| crystal | space group | system | functional | result | observed |
|---|---|---|---|---|---|
| orthorhombic Se$_{5}$Sn$_{2}$Sr | Cmcm, orthorhombic | (010) face | r2SCAN+rVV10 | surface formation energy 0.48 J/m^2 | - |
| hexagonal AgCsS | P6$_{3}$/mmc, hexagonal | on the lattice of RbAgS | DFT-HSE06 | average nearest-neighbor distance ⟨d$_{NN}$⟩ 2.872 Å; mean bond length between the Cs site and its 12 nearest neighbours 3.537 Å | - |
| triclinic C$_{16}$H$_{10}$S$_{2}$ | P$\bar{1}$, triclinic | - | r2SCAN+rVV10 | G-modulus 4.3 GPa; Young's modulus (Y) 11.4 GPa; Poisson's coefficient ν 0.33; mass density 1.43 g cm⁻³; bulk modulus 10.7 GPa; A^U 2.9 | - |
| orthorhombic Ba$_{2}$O$_{5}$W | Pnma, orthorhombic | - | r2SCANh | calculated E$_{g}$^dir 4.17 eV; calculated energy gap including spin-orbit interaction 4.08 eV; mass density 7.33 g cm⁻³; E$_{compound}$ − E$_{competing}$ phases -8 meV atom⁻¹ | band gap 3.9 eV (powder, UV-vis diffuse reflectance) |
| rhombohedral Al$_{6}$PtSi$_{4}$Y$_{2}$ | R$\bar{3}$m, rhombohedral | - | DFT-r2SCAN | g(E$_{F}$) 0.21 per eV per atom | - |
| Rb2AgMgCl5 | Cmc21 | - | r2SCAN+rVV10 | m$_{e}$* along a 0.46 m₀; electron m* (∥ c) 0.47 m₀; electron mass parallel to the b-axis 0.57 m₀ | - |
| orthorhombic AuLaPtSr | Amm2, orthorhombic | - | DFT-r2SCAN | g(E$_{F}$) 0.72 per eV per atom | - |
| orthorhombic Ba$_{6}$Mg$_{5}$Sr | Immm, orthorhombic | - | DFT-r2SCAN | calculated energy gap 0.00 eV | - |
| tetragonal La$_{2}$O | P4/mmm, tetragonal | - | DFT-r2SCAN | G-modulus 29 GPa; Young's modulus (Y) 77 GPa | - |
| Cu2(PO4)F | C2/c | at 300 K | DFT-r2SCAN | heat-carrier mean free path (median) 1.3 nm; median relaxation time τ of the heat carriers 0.74 ps | - |
| Sr2CaTe3 | P-3m1 | - | r2SCAN+rVV10 | calculated E$_{g}$^dir 2.87 eV; calculated energy gap including spin-orbit interaction 1.73 eV | - |
| monoclinic C$_{4}$H$_{10}$N$_{2}$O$_{10}$Zn | C2/c, monoclinic | - | r2SCAN+rVV10 | main component V$_{zz}$ of the EFG tensor at N 0.81 ×10²¹ V/m²; N-site field-gradient asymmetry parameter 0.13; N NQCC (absolute value) 0.399 MHz; highest pure quadrupole resonance frequency of nitrogen 0.312 MHz; main component V$_{zz}$ of the EFG tensor at Zn 3.01 ×10²¹ V/m²; Zn-site field-gradient asymmetry parameter 0.96 | - |